crystal & symmetry & system & experiment & method & remark & result \\
\hline
nickel scandium oxide Ni2ScO3 & P2_1/m & double counting: following, bands: r2scan, kelvin: 600 & - & r2SCAN+DMFT at 600 K & - & DMFT fractional weight of one magnetic ion species in the states at the poorer gap edge 0.00 % \\
barium tin sulfide BaSnS3 & Pnma & barium-site lanthanum & - & DFT-HSE06 & further charges may be stable & (+/0) defect level above the top of the valence band 1.65 eV; (+/0) defect level below the bottom of the conduction band 0.04 eV \\
Si2ON2 & Cmc21 & As on N's site & - & DFT-HSE06 & further charges may be stable & PL band width W(300 K) for electron capture by the +1 state 0.68 eV \\
Ga5P4Sb & R3m & - & - & HISS & - & cell volume per atom 21.5 Å3/atom \\
Eu3ReO6(BO3) & P6_3 & - & - & DFT-r2SCAN & - & formation energy from the elements -2.81 eV per atom \\
La3Ga4Al7 & C2/m & - & - & DFT-r2SCAN & - & ε′(633 nm) -7.1; ε2 at 633 nm 28 \\
ZrNb3CrN5 & Imm2 & - & - & DFT-r2SCAN & - & cell volume per atom 10.7 Å3/atom \\
silver manganese chromium sulfide AgMnCr4S8 & F-43m & - & - & DFT-r2SCAN & - & calculated E_gap 0.00 eV \\
Sc2ZrAu6 intermetallic & C2/m & - & - & DFT-r2SCAN & - & Fermi-level DOS including spin-orbit effects 0.34 per eV per atom \\
PtAu5Cu6 intermetallic & Immm & (001) face, 11.8 Å slab & - & DFT-r2SCAN & - & vacuum work function 4.78 eV \\
silver copper bromide Ag4CuBr5 & R3m & - & - & DFT-r2SCAN & with a line 95% as strong at 131 cm⁻¹ & wavenumber of the strongest IR band 94 cm-1 \\
MoTe2 & Pmn21 & - & MoTe2 (P63/mmc): volume 24.96 Å³/atom (diffraction) & r2SCAN+rVV10 & - & cell volume per atom 26.0 Å3/atom \\
ordered MgSe0.2S0.8 & I4/mmm & sulfur-site chlorine, 4e site (0, 0, 0.1) & - & DFT-HSE06 & - & (+/0) defect level above the top of the valence band 3.49 eV; (+/0) defect level below the bottom of the conduction band 0.02 eV \\
barium bismuth phosphide Ba5Bi2P & Pnma & - & - & r2SCAN+rVV10 & - & Ba 5p orbital occupancy per atom 6.0; occupied Ba 5p band centre relative to the VBM -14.43 eV; Bi 6s orbital occupancy per atom 1.8; occupied Bi 6s band centre relative to the VBM -10.32 eV; Bi 6p orbital occupancy per atom 4.9; occupied Bi 6p band centre relative to the VBM -1.83 eV \\
inverse perovskite Sr3GeO & Pnma & [010] axis strained uniaxially by +1.2% & - & evGW0@r2SCAN & doubtful: the k-mesh, or the interpolation on it, may be too coarse & calculated direct band gap 0.783 eV \\
cobalt germanide Co7Ge & C2/m & (001) face & - & DFT-r2SCAN & - & vacuum work function 4.71 eV \\